DFT results

tetragonal AgLaSb2 (P4/nmm) by LAK (remark: doubtful) → electronic density of states near the Fermi level (within about 0.2 eV) 0.231 states/eV per atom
tetragonal BiO8TaThTi (I-4) by r2SCAN → magnetic moment per atom 0.00 Bohr magnetons per atom
monoclinic FO4PbRe (P21) by HSE06 → calculated E_gap 4.53 eV
orthorhombic HfReW (Cmcm) by r2SCAN → mean atomic volume 17.7 A^3/atom
tetragonal Ga2MgY2(100) surface (P4/mbm) by r2SCAN → surface energy 1.33 J/m²
rhombohedral O6Pb2TeZn (R3) by HSE06 → calculated E_g (direct) 3.47 eV, density 8.93 g/cm3, formation energy with respect to competing phases 51 meV atom⁻¹
Yb3Rh3Ga8 (Immm) by the free ion's multiplets → μ_eff (free f ion, 300 K) 4.5 μB
trigonal C3HfTi2 (P-3m1) by r2SCAN → E_form -1.03 eV atom⁻¹
AgSc2PTe2 (R3m) by r²SCAN+rVV10 → mean atomic volume 24.7 A^3/atom
tetragonal CsF7HfRb2 (P4/mbm) by r2SCAN → density 4.77 g/cm3, formation energy with respect to competing phases 14 meV atom⁻¹, cohesive energy (E_coh) 4.88 eV atom⁻¹
NaCl-type yttrium bismuthide by r2SCAN → ρ(300 K) 26.6 micro-ohm cm; vs measured: resistivity = 20 μΩ cm (single crystal, 300 K, four-probe)
cubic perovskite strontium lithium hydride by r²SCAN+rVV10 → E_form -0.63 eV atom⁻¹
monoclinic CuHgISe (P2/m) by HSE06+D3 → magnetic moment per atom 0.00 Bohr magnetons per atom
orthorhombic Cr2CsOS2 (Pmma) by r2SCAN → E_form -1.48 eV atom⁻¹
ScCuZnP2 (P3m1) by HSE06 → calculated E_gap 0.39 eV
full-Heusler Co2SnV(110) surface, 4.2 Å thick film by r2SCAN (remark: doubtful) → electronic density of states near the Fermi level (within about 0.2 eV) 0.633 states/eV per atom, spin polarization near the Fermi level 9.58 %, highest spin moment of any atom 1.288 μB
orthorhombic B2NbRh2 (Imm2) by r²SCAN, from the Fermi surface → mean plasma frequency 3.44 eV
tetragonal Bi2Ni2ScY (P-4m2) by LDA → excess enthalpy over a mechanical mixture of F-43m YNiBi and F-43m ScNiBi 15.44 meV atom⁻¹
trigonal cesium hexafluorostannate (Cs2SnF6) (P-3m1) by DD-r²SCANH with spin-orbit coupling → difference between the lowest direct and fundamental band gaps (E_dir − E_g) in DD-r2SCANH 0.00 eV
K3ClI2 (P-3m1), +2.4% biaxial strain in the (11-20) plane, other dimensions held by PBEsol → low-frequency dielectric constant 6.3
tetragonal Ga2InN4Sc (P4mm) by PBEsol (remark: without LO-TO splitting) → ω_max(Γ) 699 cm^-1
orthorhombic B2FeGd (Pnma) by r2SCAN → mean atomic volume 11.8 A^3/atom
trigonal CuLi2N (P-3m1), temperature: 300 by PET-OMAD, anharmonic (SCPH), at 300 K, on a structure that the potential relaxed and DFT didn't → MLIP-based SCPH volume V at room temperature 10.90 A^3/atom
InGaSSe, sheet, two layers, turned 180°, Se over Ga by MACE-MPA-0+D3(BJ) (machine-learned potential) → interlayer binding energy E_b of the two sheets 0.327 J/m²
tetragonal AlN2Sc (P-4m2) by GW (G0W0@PBE) → calculated E_g^dir 4.205 eV
cubic AgBr4Na3 (Pm-3m) by PBE (remark: doubtful) → directional harmonic mean hole mass ⟨1/m_h*⟩⁻¹ 0.628 m_e
Bi3TeBr7 (P-3m1) by HSE06+D3 → mean atomic volume 33.8 A^3/atom
hexagonal sodium diselenide (Na2Se2) (P63/mmc) by HSE06 → calculated E_g (direct) 1.41 eV
trigonal C2HfSi (P3m1) by PBEsol → lowest optical phonon frequency at Γ (imaginary shown as negative) 159.4 cm^-1, directionally averaged lattice thermal conductivity κ_L at room temperature 41.84 W m-1 K-1, κ_ph(300 K) perpendicular to the c axis 48.41 W m-1 K-1, c-axis lattice thermal conductivity at room temperature 28.71 W m-1 K-1, lattice thermal conductivity (κ_xx + κ_yy + κ_zz)/3 at room temperature with one isotope per element 42.95 W m-1 K-1, ⟨ε_∞⟩ 11.97
monoclinic mercury(II) metavanadate (HgV2O6) (C2/m) by r²SCAN+rVV10 → density 6.11 g/cm3, formation energy with respect to competing phases 6 meV atom⁻¹, cohesive energy (E_coh) 5.17 eV atom⁻¹
monoclinic FeMnP2 (Cc) by AM05 (remark: doubtful: it includes the strain energy of another functional's geometry) → E_form -0.73 eV atom⁻¹
monoclinic BrLuO3Ti (C2/m) by optB86b-vdW → magnetic moment per atom 0.00 Bohr magnetons per atom